CeAuAl4Ge2 (rhombohedral layered, R-3m, hexagonal axes, Z = 3, 300 K, hexagonal setting, single crystal x-ray diffraction) | measured | unit cell volume 490 Å³
Ca3Fe2Si3O12 (Ia-3d, Z = 8, 350 K, diffraction) | measured | unit cell volume 1758 Å³
CsGdS2 (R-3m, hexagonal axes, Z = 3) | measured | unit cell volume 352.8 Å³
Ca2Cu6P5 (I4/mmm, Z = 2) | measured | unit cell volume 397.5 Å³
Ba2BiSb2 (Immm, 10 atoms per cell, 293 K, diffraction) | measured | unit cell volume 365.5 Å³
Li2MgPb (Fm-3m, Z = 4, diffraction) | measured | unit cell volume 311.8 Å³
Ta3B2 (U3Si2 type, P4/mbm, 10 atoms per cell) | measured | unit cell volume 125.3 Å³
Co2MnSn (L2_1 Heusler, Fm-3m, Z = 4) | measured | unit cell volume 215.9 Å³
GdTiGe (I4/mmm, Z = 4, diffraction) | measured | unit cell volume 256 Å³
Y2Fe17 (Th2Ni17 type, P63/mmc, 38 atoms per cell, X-ray diffraction) | measured | unit cell volume 515.1 Å³
AgH8C4N8F (P-1, Z = 2, diffraction) | measured | unit cell volume 444.5 Å³
Cs3CoI4NO3 (Pnma, 48 atoms per cell, diffraction) | measured | unit cell volume 1670 Å³
CuI (P63mc, Z = 2, diffraction) | measured | unit cell volume 114.1 Å³
CoAl2O4 (spinel, Fd-3m, Z = 8) | measured | unit cell volume 533.4 Å³
NiAl (Pm-3m, 2 atoms per cell, polycrystal, X-ray diffraction) | measured | unit cell volume 23.77 Å³
SbBr3 (Pnma, Z = 4, diffraction) | measured | unit cell volume 548.9 Å³